compound & space group & case & method & remark & result & experiment \\
\hline
Cu1 Ge1 S7 Y3 & No. 173 & - & r2SCAN & - & dimensionless Fröhlich coupling strength for electrons 1.32; electron polaron stabilization energy 46 meV; effective mass of the electron polaron 0.92 m₀; α$_{h}$ 1.66; hole polaron binding energy 57 meV; hole-polaron mass m$_{pol}$ 1.5 m₀ & - \\
PuC$_{10}$O$_{2}$N$_{2}$H$_{10}$Cl$_{4}$ & No. 2 & - & r2SCAN+rVV10 & - & number of 2p electrons per nitrogen atom in filled states 3.4; centroid of the occupied N 2p PDOS (E$_{VBM}$ = 0) -7.01 eV; number of 1s electrons per hydrogen atom in filled states 0.6; centroid of the occupied H 1s PDOS (E$_{VBM}$ = 0) -6.40 eV; number of 6d electrons per plutonium atom in filled states 1.6; centroid of the occupied Pu 6d PDOS (E$_{VBM}$ = 0) -3.08 eV & - \\
As2 Ni4 Ti1 & No. 136 & - & r2SCAN & - & plasma frequency 2.90 eV; rms Fermi velocity ⟨v_F²⟩^(1/2) 2.43 ×10⁵ m/s; resistivity–mean free path product (ρλ) 15.5 ×10⁻¹⁶ Ω m²; ħω_p,min 2.56 eV; largest intraband plasma frequency 3.47 eV; ρλ product along the best axis 11.0 ×10⁻¹⁶ Ω m² & - \\
Ag4 Sb1 Se5 & No. 87 & - & r2SCAN & - & cell volume per atom 21.7 Å³ per atom & - \\
Ba2BiInS5 & Cmc21 & N on S's site, site 4a at 0 0.04 0.63 & DD-RSH-CAM & - & ε(+1/0) − E$_{v}$ 0.49 eV; E$_{c}$ − ε(+1/0) 2.11 eV; ε(0/-1) − E$_{v}$ 0.76 eV; E$_{c}$ − ε(0/-1) 1.84 eV & - \\
S & No. 20 & biaxially strained by +0.75% in the (001) plane & r2SCAN+D3(BJ) & - & E$_{strain}$ 0.069 meV/atom; mean in-plane stress σ$_{∥}$ (positive = tensile) 0.159 GPa & - \\
monoclinic In$_{2}$Ge$_{2}$O$_{7}$ & - & - & r2SCAN, for its lowest face & - & surface energy 0.97 J/m^2; surface ionisation energy (IE) for this crystal face 7.73 eV & - \\
FeN4 & P-1 & As substituting for N (3-fold site), 1 in 28 & r2SCAN & - & unit cell dimension a 2.959 Å; unit-cell parameter b 3.819 Å; unit-cell edge length c 3.837 Å; mean dopant–neighbour distance over the 2 closest atoms 1.765 Å; atomic volume change ΔΩ/Ω$_{0}$ 4.931 % & - \\
La4 Mg1 Ni1 & No. 216 & (210)-oriented surface, nonmagnetic calculation & PBEsol & - & specific surface energy 0.96 J/m^2 & - \\
RaNp2F11 & Ibam & - & r2SCAN+U & - & number of 6d electrons per neptunium atom in filled states 1.2; barycentre of the filled part of the Np 6d band referenced to the Fermi energy -4.74 eV; number of 5f electrons per neptunium atom in filled states 3.4; barycentre of the filled part of the Np 5f band referenced to the Fermi energy -1.97 eV; number of 2p electrons per fluorine atom in filled states 5.5; barycentre of the filled part of the F 2p band referenced to the Fermi energy -3.80 eV & - \\
HfTiFe4Al2 & P4/nmm & 2 + 2 superlattice & PBEsol & - & density of states within about 0.4 eV of the Fermi energy 0.979 states/eV per atom; spin polarization around the Fermi energy -48.05 %; highest spin moment of any atom 0.631 μ_B & - \\
Mo1 O6 Sr2 Zn1 & No. 87 & Zn-on-Sr antisite, optimal growth conditions for forming the defect & r2SCAN with HSE06 band edges & - & midgap formation energy 2.48 eV & - \\
Au2 Ca3 & No. 148 & - & r2SCAN & - & shear elastic modulus 16.0 GPa; elastic modulus (E) 42.6 GPa; Poisson's ratio 0.33; crystallographic density D$_{x}$ 6.17 g/cm3; bulk modulus −V(∂P/∂V) 41.4 GPa; elastic anisotropy (universal index) 0.16 & - \\
Cd1 Pb3 S4 & No. 221 & - & MACE-MPA-0 (machine-learned potential) & - & ΔE$_{f}$ -0.49 eV per atom & - \\
C$_{5}$H$_{8}$BF$_{3}$N$_{2}$ & No. 11 & - & r2SCAN+rVV10 & - & ΔE$_{f}$ -0.73 eV per atom & - \\
P in place of Si at the interface of TiN(111) on Si(111) & - & 1.95×10¹⁴ per cm² & HSE06 & an idealized interface; the same calculation in r2SCAN failed its lab check & change in n-type Schottky barrier height (doped − undoped) -0.07 eV & - \\
Al1 Cl6 K1 Rb2 & No. 225 & - & r2SCAN+rVV10 & - & highest Cl NQR frequency 9.36 MHz & - \\
YCo2Al3 & Imma & - & r2SCAN & - & net spin moment 0.45 Bohr magnetons per atom & - \\
Sr2CrWO6 & P21/c & - & r2SCAN+U & - & convex hull distance ΔE$_{hull}$ 13 meV/atom; crystallographic density D$_{x}$ 6.94 g/cm3 & - \\
F11 Ga3 N2 O2 & No. 15 & - & r2SCANh & - & calculated bandgap energy 4.67 eV & - \\
Hf1 O3 Zn1 & No. 161 & - & HSE06 & - & ΔE$_{f}$ -2.73 eV per atom & - \\
K2GaPuBr6 & P21/c & - & r2SCAN+U & - & net spin moment 0.50 Bohr magnetons per atom & - \\
Sc5Pd6In & Immm & - & r2SCAN & - & unscreened plasma energy of the conduction electrons 4.49 eV; lowest bare plasma energy over all polarisations 3.84 eV; first (lowest) plasmon energy 11.33 eV; localised surface plasmon Q factor (−ε$_{1}$/ε$_{2}$) for 633 nm light 0.63; solar absorptance α$_{s}$ (opaque) 39 %; visible light transmittance of a 10 nm film 52 % & - \\
P1 S2 Se2 Y1 & No. 2 & at T = 600 K & r2SCAN+rVV10 & - & third-order force as a percentage of the second-order force for classical thermal displacements 24; Γ$_{4ph}$ as a percentage of Γ$_{total}$ for heat-carrying phonons 13; percentage of lattice thermal conductivity from wave-like tunnelling 14 & - \\
O4 Pb1 Sn2 & No. 135 & - & r2SCAN & - & ionisation energy of a hydrogen-like donor 19.2 meV; donor Bohr radius 23.3 Å; effective static dielectric constant seen by a point charge 16.1 & - \\
Mo3 Te8 V1 & No. 187 & - & B3LYP & - & calculated widest gap in the density of states around E$_{F}$ 0.973 eV; calculated HOMO-LUMO gap 0.973 eV; highest spin moment of any atom 1.362 μ_B & - \\
Ag1 Al1 S4 Zn2 & No. 121 & Au-on-Zn substitution, 1 in every 8 substituted & r2SCAN+rVV10 & - & substitutional energy 2.95 eV & - \\
Hf1 Ti1 Zn1 Zr1 & No. 99 & - & r2SCAN & - & Ti–Zn nearest-neighbor distance 2.74 Å; Zr–Zn nearest-neighbor distance 2.95 Å; Hf–Ti nearest-neighbor distance 2.98 Å & - \\
Ag1 Ca1 F5 & No. 2 & - & r2SCAN & - & calculated minimum vertical gap between the valence and conduction bands 0.59 eV & - \\
cuprite Cu$_{2}$O & - & - & HSE06 & - & high-frequency dielectric constant ε$_{∞}$ 6.25; lowest optical phonon frequency at Γ 91 1/cm; highest Γ-point phonon frequency including LO–TO splitting 658 1/cm; average frequency ω$_{avg}$ of the polar lattice vibrations 286 1/cm & electronic permittivity 6.46 \\
SrRhAl9 & P63/mmc & - & r2SCAN & - & g(E$_{F}$) 0.36 per eV per atom & - \\
Al2 La3 Ni3 & No. 62 & - & r2SCAN & - & ρ × λ (worst axis) 32.8 ×10⁻¹⁶ Ω m² & - \\